{"compound": "SrInAlTe4", "space_group": "P4/nbm", "method": "HSE06", "calculated minimum direct band gap [eV]": 1.776}
{"compound": "rhombohedral La1 Sb1 Sr1 Te1", "space_group": "R3m, #160", "method": "r²SCAN+rVV10", "in-plane (ab) hole effective mass [mₑ]": 0.58, "mh* (∥ c) [mₑ]": 0.69}
{"compound": "rhombohedral Ca1 Pb1 Se2", "space_group": "R3̄m, #166", "method": "PBEsol", "lowest zone-center optical phonon frequency (negative if imaginary) [cm^-1]": 64.80, "average lattice thermal conductivity at 300 K [W/(m·K)]": 2.064, "κ_lat ⊥ c at 300 K [W/(m·K)]": 2.029, "phonon thermal conductivity along the c-axis at 300 K [W/(m·K)]": 2.134, "mean phonon thermal conductivity κph at 300 K, excluding phonon-isotope scattering [W/(m·K)]": 2.082}
{"compound": "triclinic Na1 O8 Pr1 Se2", "space_group": "P1̄, #2", "system": "O-site vacancy, Wyckoff site 2i, x = 0.44, y = 0.41, z = 0.18", "method": "r²SCAN with HSE06 band edges", "remark": "further charges may be stable", "emission FWHM at 300 K for electron capture in charge state +1 [eV]": 0.68}
{"compound": "Rb2AgBiF6", "space_group": "P21/c", "method": "r²SCAN", "me* at 14° from [101̄] [mₑ]": 0.77, "me* at 21° from [101] [mₑ]": 0.86, "electron effective mass me* along the b direction [mₑ]": 0.95}
{"compound": "triclinic C₁₆H₁₂N₂O₂", "space_group": "P1̄, #2", "method": "r²SCAN+rVV10", "volume per atom [Å³ per atom]": 9, "observed": "volume = 9.50 Å³/atom (295 K, diffraction)"}
{"compound": "rhombohedral F6 Fe1 V1", "space_group": "R3̄, #148", "method": "r²SCAN+U", "bulk modulus B0 [GPa]": 30}
{"compound": "tetragonal Be1 P4 Si2 Zn1", "space_group": "I4̄, #82", "method": "evGW0 from r²SCAN", "smallest direct gap from eigenvalue self-consistent GW0 [eV]": 2.24}
{"compound": "Zn5Si2O8(O2)", "space_group": "C2221", "method": "r²SCAN", "bulk modulus B0 [GPa]": 111}
{"compound": "monoclinic Hf1 Se5 Sn1 Te1 Zr1", "space_group": "Cm, #8", "method": "HSE06+D3(BJ)", "calculated band gap Eg [eV]": 0.4}
{"compound": "V3Cr2Ga3", "space_group": "Imm2", "method": "r²SCAN", "NN V–Cr separation [Å]": 2.47, "NN Cr–Ga separation [Å]": 2.59, "NN V–Ga separation [Å]": 2.63}
{"compound": "tetragonal Ir4 Si2 Sr1", "space_group": "P4₂/mnm, #136", "method": "r²SCAN", "unscreened intraband plasma energy [eV]": 3.34, "minimum unscreened plasma energy over polarizations [eV]": 2.94, "lowest plasmon energy ħω_pl [eV]": 16.40, "solar absorptance of an opaque sample [%]": 47, "luminous transmittance of a 10 nm thick film [%]": 20, "hyperbolic window width [eV]": 0.00}
{"compound": "SrSbAs", "space_group": "Cm", "method": "HSE06", "calculated band gap with SOC [eV]": 0.00}
{"compound": "triclinic In2 Te3", "space_group": "P1, #1", "system": "In-site Sn (4-fold site), 1 out of 14", "method": "MACE-MPA-0+D3(BJ) (machine-learned potential)", "energy of substitution [eV]": 0.1}
{"compound": "trigonal Ba2 Pt1", "space_group": "P3̄m1, #164", "method": "r²SCAN+rVV10", "barrier height for layer gliding [meV/Å^2]": 0.76, "interlayer slip barrier (harder-to-shear interface if there are two) [meV/Å^2]": 0.76}
{"compound": "monoclinic Ac2 K3 Pu1 Se6", "space_group": "C2/m, #12", "method": "r²SCAN+rVV10", "net magnetization [μB/atom]": 0.4}
{"compound": "W (110) (Im3̄m) covered by tetragonal TaO₂ (110)", "method": "r²SCAN+rVV10", "work of separation per unit area [J/m2]": 2.97, "shortest distance across the interface [Å]": 2.00, "contact potential difference Φ(TaO₂) − Φ(W) [eV]": -1.12}
{"compound": "orthorhombic Ca2 Ni1 Rh1 Zn1", "space_group": "Imm2, #44", "system": "pressurized to 9 GPa", "method": "PBEsol", "remark": "without LO-TO splitting", "top zone-centre optical mode [cm^-1]": 264}
{"compound": "hexagonal Ge2 Nb1", "space_group": "P6₂22, #180", "method": "r²SCAN", "4d orbital population per Nb atom (occupied states)": 4.5, "Nb 4d-band center vs. EF (occupied states) [eV]": -2.65, "4s orbital population per Ge atom (occupied states)": 1.3, "Ge 4s-band center vs. EF (occupied states) [eV]": -8.85, "4p orbital population per Ge atom (occupied states)": 2.6, "Ge 4p-band center vs. EF (occupied states) [eV]": -4.00}
{"compound": "CaMg2WN4", "space_group": "Pmn21", "system": "electrons", "method": "r²SCAN + spin-orbit coupling", "Seebeck coefficient (1e+18 cm⁻³ doping, 900 K) [uV/K]": -785, "Seebeck coefficient (1e+19 cm⁻³ doping, 900 K) [uV/K]": -587, "Seebeck coefficient (1e+20 cm⁻³ doping, 900 K) [uV/K]": -390, "Seebeck coefficient (1e+21 cm⁻³ doping, 900 K) [uV/K]": -204}
{"compound": "rhombohedral LaAlO₃", "system": "Hf–vacancy complex (Hf(Al)–V(La))", "method": "HSE06", "total spin moment for q = -1 [μ_B]": 1, "total spin moment for q = -2 [μ_B]": 0}
{"compound": "tetragonal Ni1 O6 Pt1 Ta1", "space_group": "P4₂nm, #102", "method": "r²SCAN+U", "D(EF) [per eV per atom]": 0.30}
{"compound": "cubic La2 O4 Pb1", "space_group": "Fd3̄m, #227", "method": "MACE-MPA-0 (machine-learned potential)", "heat of formation [eV per atom]": -2.8}
{"compound": "monoclinic Cd2 O4 Sn1", "space_group": "C2/m, #12", "method": "rSCAN", "effective mass of electrons [mₑ]": 0.20, "observed": "Cd2 O4 Sn1 (phase not stated): electron mass = 0.25 m_e (film, degenerate n-type, highest value among samples, infrared plasma reflectivity)"}